When LaPtAu in Imm2 is calculated with r2SCAN, the volume is 23 Å³ per atom.
We ran LDA on RbIF in I4/mmm and found that its volume is 28 Å³ per atom.
We ran r2SCAN+U on HgCrO4 in C2/c and found that its volume is 16 Å³ per atom.
We ran PBEsol on Ti2NbWCo4Al4 in Cm and found that its volume is 13 Å³ per atom.
We ran r2SCAN on orthorhombic Sc3Ag2RhGe3 in Amm2 and found that its volume is 18 Å³ per atom.
When tetragonal TaV5Cr2 in I4/mmm is calculated with HSE06, the volume is 13 Å³ per atom.
When orthorhombic MgCd2Se3 in Cmc21 (-1% biaxial strain parallel to (001)) is calculated with HSE06, the volume is 28 Å³ per atom.
When monoclinic YCoMnO5 in P21/c is calculated with r2SCAN+U, the volume is 10 Å³ per atom.
We ran r2SCAN on orthorhombic ScTi in Pmmn and found that its volume is 21 Å³ per atom.
We ran r2SCAN on orthorhombic Tb2PdO4 in Cmce and found that its volume is 13 Å³ per atom.
We ran r2SCAN+rVV10 on triclinic CdGaAlSe3S in P1 and found that its volume is 25 Å³ per atom.
We ran r2SCAN on monoclinic Ba2SrMoO6 in P21/c and found that its volume is 16 Å³ per atom.
We ran r2SCAN on monoclinic Y4CoZn in C2/c and found that its volume is 26 Å³ per atom.
We ran HSE06 on tetragonal MgNbPt2 in P4/mmm and found that its volume is 16 Å³ per atom.
We ran PBEsol on orthorhombic Nb3SnC in Cmcm and found that its volume is 16 Å³ per atom.
When monoclinic Sr2CoWO6 in C2/m is calculated with r2SCAN+U, the volume is 12 Å³ per atom. In experiments on Sr2CoWO6 (P21/c), the volume is 12.39 Å³/atom (diffraction).